Computed values

Calculations on NbPt3 (space group P63/mmc) with PET-OMat-S (machine-learned potential) yield a volume of 16.0 Å^3/atom. Experimentally, NbPt3 (P21/m) has a volume of 15.35 Å³/atom (diffraction).
Calculations on Co<sub>2</sub>Lu<sub>3</sub>Zn (space group #123) with DFT (PBEsol) yield a volume of 17.7 Å^3/atom.
With r²SCAN+rVV10, we obtain for stannite-type Ag<sub>2</sub>S<sub>4</sub>SnZn a volume of 22.6 Å^3/atom.
Calculations on TaPt2 (space group I4/mmm) with r²SCAN+SOC yield a volume of 16.1 Å^3/atom. Measurements on TaPt2 (Cmcm) find a volume of 15.90 Å³/atom (diffraction).
With DFT (r2SCAN), we obtain for CaInLiN<sub>2</sub> (space group #14) a volume of 13.5 Å^3/atom.
Calculations on La2Mg16Zn (space group R3m) with DFT (r2SCAN) yield a volume of 24.2 Å^3/atom.
With DFT (r2SCAN), we obtain for HgPb<sub>2</sub>Tl<sub>2</sub> (space group #139) a volume of 29.9 Å^3/atom.
Calculations on NpO<sub>12</sub>Sc<sub>6</sub> (space group #148) with r²SCAN+U yield a volume of 11.8 Å^3/atom.